First-principles data

Within r2SCAN and r2SCAN+rVV10, Mo2SeS3 [P-6m2, No. 187] is found to have a refractive indices for light polarised (across c) of 3.893 and a refractive indices for light polarised (along c) of 2.463.

Cu2SeS [I-42d, No. 122] was studied in DFT (r2SCAN), where its mean Bader basin volume (Cu) equals 13.3 Å³, its mean Bader basin volume (Se) equals 25.6 Å³ and its mean Bader basin volume (S) equals 22.4 Å³.

Ti3Pd2 [P4/mmm, No. 123] was studied in DFT (r2SCAN) (remark: metallic, and in good metals electrons carry most of the heat), where its bulk over shear modulus equals 2.72, its longitudinal sound speed equals 5.49 km/s, its transverse sound speed equals 2.73 km/s, its mean sound speed equals 3.06 km/s, its Debye temperature equals 363 K and its minimum lattice thermal conductivity equals 0.97 W/(m K).

Pd7Al [I4/mmm, No. 139] was studied in EAM (force field), where its elastic constant C44 equals 63.71 GPa and its Poisson's ratio (Hill average) equals 0.378.

a SrHg(110) (Pm-3m)/SrTl(110) (Pm-3m) stack was studied in r2SCAN+rVV10, where its work of separation equals 1.38 J/m², its shortest distance across equals 3.43 Å and its contact potential equals -0.404 eV.

Tl2PtCl6(100) (Fm-3m) on top of ZrO2(11-1) (P21/c) was studied in r2SCAN+rVV10 with HSE06 band edges, where its valence offset (film less substrate) equals 1.06 eV and its conduction offset (film less substrate) equals -1.58 eV.

Within DFT (r2SCAN), YCu3S3 [R-3, No. 148] is found to have an electron density of states mass of 2.1 m_e, an effective density of conduction states at 300 K of 7.6e+19 per cm³, a distance to the next conduction band of 0.24 eV, a hole mass of 0.70 m_e, a hole density of states mass of 1.3 m_e and an effective density of valence states at 300 K of 3.6e+19 per cm³.

Within r2SCAN+rVV10, Rb2Ba6Sb5HO [I4/mcm, No. 140] is found to have an energy above hull of 16 meV/atom, a cohesive energy of 3.58 eV/atom, a density of 4.93 g/cm³ and a formation energy with spin-orbit coupling of -1.300 eV/atom.

Within DFT (r2SCAN), PdCuAuGa [Pmmm, No. 47] is found to have an elastic constant (C11) of 175 GPa, an elastic constant (C12) of 161 GPa, an elastic constant (C13) of 141 GPa, an elastic constant (C22) of 196 GPa, an elastic constant (C23) of 125 GPa and an elastic constant (C33) of 195 GPa.

Pb4CdSe2Te3 [R3m, No. 160] was studied in DFT (r2SCAN), where its energy of formation equals -0.55 eV/atom.

C11H11N5O5 [P-1] was studied in r2SCAN+rVV10, where its energy above hull equals 237 meV/atom, its cohesive energy equals 4.97 eV/atom and its density equals 1.69 g/cm³.

Within r2SCAN+rVV10, Vac_{S}[0] in KNbS4 [C2/c, No. 15] (Wyckoff position 8f (0.1, 0.26, 0.65), in the S-rich limit) is found to have a unrelaxed formation energy of 1.10 eV and a change of net moment of 0.0 μB.

Within DFT (r2SCAN), Ca4Au5Ge2 [P2/m, No. 10] is found to have a colour CIELAB (L*) of 77, a colour CIELAB (a*) of 0.00, a colour CIELAB (b*) of 5 and a colour CIELAB (C*) of 5.

Se vacancy in Cu2GaAlSe4 [I-42m] (in the growth that favours it most) was studied in r2SCAN with HSE06 band edges, where its formation energy with Fermi level at valence band top (charge +2) equals 1.80 eV, its formation energy with Fermi level at valence band top (charge +1) equals 2.64 eV, its formation energy with Fermi level at valence band top (charge 0) equals 2.27 eV and its formation energy with Fermi level at valence band top (charge -2) equals 4.35 eV.

Within r2SCAN+rVV10, CsUZrTe5 [Pmma, No. 51] is found to have a volume of 35.0 Å³/atom. Experiment gives CsUZrTe5 (Pmma) a volume of 34.21 Å³/atom (153 K, diffraction).

LaUS3 [Pnma, No. 62] was studied in DFT (r2SCAN), where its electrons per atom (filled shells, La 5d) equals 1.8, its electrons per atom (filled shells, La 4f) equals 0.2, its band centre from the Fermi level (filled shells, La 4f) equals -3.18 eV, its electrons per atom (filled shells, U 6d) equals 2.1, its electrons per atom (filled shells, U 5f) equals 3.1 and its band centre from the Fermi level (filled shells, U 5f) equals -0.81 eV.